Ti2W2N5 in P-3m1, No. 164 by DFT (r2SCAN) → net moment 0.00 μB/atom
calcium metavanadate (CaV2O6) in C2/m, No. 12, point defect La_Ca, in the growth environment that most promotes this defect by r²SCAN with HSE06 band edges → formation energy with Fermi level at valence band top (charge +1) -2.45 eV, formation energy with Fermi level at valence band top (charge 0) 1.01 eV
IrGa3 in P42/mnm, (100) surface, ending in 2 Ga over 2 Ga and Ir, from the bulk band edges by hybrid DFT (HSE06) → surface ionization energy 4.47 eV
Cs2W3O9(TeO3) in P63 by r²SCAN+D3 → lattice constant a 7.326 Å, lattice constant c 12.383 Å; vs measured: a = 7.328, c = 12.408 Å (296 K, diffraction)
Ag2CdZn3Ga2S8 in P-4, No. 81 by r²SCAN+rVV10 → energy of formation -0.77 eV/atom
Sc3PdGa3 in C2/m, No. 12 by DFT (r2SCAN) → electrons per atom (filled shells, Sc 3d) 1.7, band centre from the Fermi level (filled shells, Sc 3d) -1.58 eV, electrons per atom (filled shells, Pd 4d) 9.2, band centre from the Fermi level (filled shells, Pd 4d) -3.64 eV, electrons per atom (filled shells, Ga 4s) 1.2, band centre from the Fermi level (filled shells, Ga 4s) -6.49 eV
AgInTe0.2S1.8 in I-42d, random alloy by r²SCAN+rVV10 → mixing energy 8.5 meV/atom, interaction parameter 0.188 eV per shared site, density 5.08 g/cm³, volume above Vegard's law -0.4 %
AlB2-type niobium diboride, under biaxial strain of +3.6% in the (10-10) plane, other dimensions fixed by MACE-MPA-0 (machine-learned potential) → energy relative to the unstrained cell 48.72 meV/atom, mean in-plane stress, positive in tension 21.70 GPa